Computed values

Crystal, Space group, System, Method, Remark, Volume [Å³/atom], measured
Co1 Fe4 Ga5, P4/mmm, ε_biax = +2% in the (001) plane, DFT-PBEsol, -, 12, -
Hf1 V1 Zn2, Fm-3m, -, DFT (r2SCAN), -, 16, -
Al1 O4 W1, C2/m, -, MACE-MPA-0+D3(BJ) (machine-learned potential), doubtful, 10, volume = 9.78 Å³/atom (diffraction)
Fe2 O12 P3, R-3c, -, r2SCAN+U, -, 14, -
Ag1 La3 Mg2, Cmmm, -, DFT (r2SCAN), -, 30, -
eta-Ti3N2, R-3m, -, DFT (r2SCAN), -, 11, -
Nb1 O6 Pb2 Zr1, R3m, -, SOGGA, -, 14, -
zinc-blende SiGe, F-43m, ε_biax = +1.2% in the (110) plane, hybrid DFT (HSE06), -, 22, -
As2 Au1 Cu1 Mg2, Pm, -, DFT (r2SCAN), -, 19, -
Nb3Cu2, I4/mmm, at 4 GPa, MACE-MPA-0 (machine-learned potential), -, 16, -
Ba3Sn2O7, I4/mmm, -, DFT (r2SCAN), -, 15, -
Na2 P1 Rb1, R-3m, -, DFT (r2SCAN), -, 29, -
WMnFe3Ge, Amm2, -, r2SCAN+rVV10, -, 13, -
Al2 Co2 Ti1, I4/mmm, -, SCAN+rVV10, doubtful: it relaxed to a cell whose proportions differ from the given one's by over 8%, 13, -
Sb2 Se3, Fdd2, -, DFT-PBEsol, -, 28, Sb2 Se3 (Pnma): volume = 26.92 Å³/atom (diffraction)
Al7 As2 Bi3 Sb2, R3m, -, DFT-PBEsol, -, 28, -
RuIrSn6, P-1, -, DFT (r2SCAN), -, 23, -
Au1 C2 Ge1 Hf4, P-6m2, -, r2SCAN+SOC, -, 16, -
H1 K1 O8 P2 Zr1, P2/c, -, DFT (r2SCAN), -, 15, -
Cd3ZnO4, Pmn21, -, hybrid DFT (HSE06), -, 15, -
F12 Fr2 K1 Mo3, R-3m, -, r2SCAN+U, -, 19, -
Bi1 F6 Fr2 Rb1, P21/c, -, DFT (r2SCAN), -, 24, -
As1 La3 S1, P21/m, -, hybrid DFT (HSE06), -, 30, -
C7H6FN3O4S2, P1, ε_biax = -1.2% in the (001) plane, rVV10, doubtful: the cell isn't fully relaxed, 11, -